{"compound": "zircon-type holmium phosphate", "method": "r2SCAN+rVV10", "remark": "without LO-TO splitting", "highest zone-center phonon frequency [cm⁻¹]": 1068, "expt.": "highest zone-centre phonon = 1055 cm⁻¹ (295 K, micro-Raman)"}
{"compound": "coloradoite (mercury telluride)", "system": "+1% biaxial strain in the (110) plane", "method": "r²SCAN", "remark": "without LO-TO splitting", "highest zone-center phonon frequency [cm⁻¹]": 98, "expt.": "HgTe (zinc blende, F-43m): highest zone-centre phonon = 116 cm⁻¹ (film, 1.5 K, resonant Raman scattering)"}
{"compound": "SrCaCd", "space_group": "P4/nmm", "method": "HSEsol", "remark": "without LO-TO splitting", "highest zone-center phonon frequency [cm⁻¹]": 206}
{"compound": "Y₂Au₂In", "space_group": "Cmmm", "method": "GGA-PBEsol", "remark": "without LO-TO splitting", "highest zone-center phonon frequency [cm⁻¹]": 158}
{"compound": "Al₂Ge₂O₇", "space_group": "C2/c", "method": "r²SCAN", "remark": "without LO-TO splitting", "highest zone-center phonon frequency [cm⁻¹]": 981}
{"compound": "Ti₂Ag", "space_group": "I4/mmm", "system": "-1% uniaxial strain along [100]", "method": "DFT-LDA", "remark": "without LO-TO splitting", "highest zone-center phonon frequency [cm⁻¹]": 294}
{"compound": "fluorite-type CoSi2", "space_group": "Fm-3m", "system": "+6.75% shear strain between [110] and [001]", "method": "DFT-LDA", "remark": "without LO-TO splitting", "highest zone-center phonon frequency [cm⁻¹]": 368}
{"compound": "Ag2P3", "space_group": "C2/m", "method": "r²SCAN", "remark": "without LO-TO splitting", "highest zone-center phonon frequency [cm⁻¹]": 468}
{"compound": "C₄O₆", "space_group": "P2₁/c", "system": "at 8 GPa", "method": "HSE06+D3(BJ)", "remark": "without LO-TO splitting", "highest zone-center phonon frequency [cm⁻¹]": 1966}
{"compound": "Ba₂Zn₂O₂SeTe", "space_group": "P3m1", "method": "GGA-PBEsol", "remark": "without LO-TO splitting", "highest zone-center phonon frequency [cm⁻¹]": 570}
{"compound": "Ti₂Rh", "space_group": "I4/mmm", "system": "-1.2% biaxial strain in the (001) plane", "method": "GGA-PBEsol", "remark": "without LO-TO splitting", "highest zone-center phonon frequency [cm⁻¹]": 349}
{"compound": "ordered HgS₀.₅Te₀.₅", "space_group": "R3m", "method": "Stillinger-Weber (force field)", "remark": "without LO-TO splitting", "highest zone-center phonon frequency [cm⁻¹]": 329}
{"compound": "Sr₂HfPtO₆", "space_group": "C2/m", "method": "r²SCAN", "remark": "without LO-TO splitting", "highest zone-center phonon frequency [cm⁻¹]": 815}
{"compound": "Ag₂Ni₂TeO₆", "space_group": "C2/m", "method": "r2SCAN+U", "remark": "has imaginary modes; without LO-TO splitting", "highest zone-center phonon frequency [cm⁻¹]": 628}
{"compound": "ordered Ta₀.₅Nb₀.₅ON", "space_group": "P2₁", "method": "r²SCAN", "remark": "without LO-TO splitting", "highest zone-center phonon frequency [cm⁻¹]": 828}
{"compound": "RhGeO₄", "space_group": "Cmmm", "system": "+1% uniaxial strain along [010]", "method": "DFT-LDA", "remark": "without LO-TO splitting", "highest zone-center phonon frequency [cm⁻¹]": 797}
{"compound": "K₂NaBi", "space_group": "P6₃/mmc", "method": "r²SCAN", "remark": "without LO-TO splitting", "highest zone-center phonon frequency [cm⁻¹]": 148}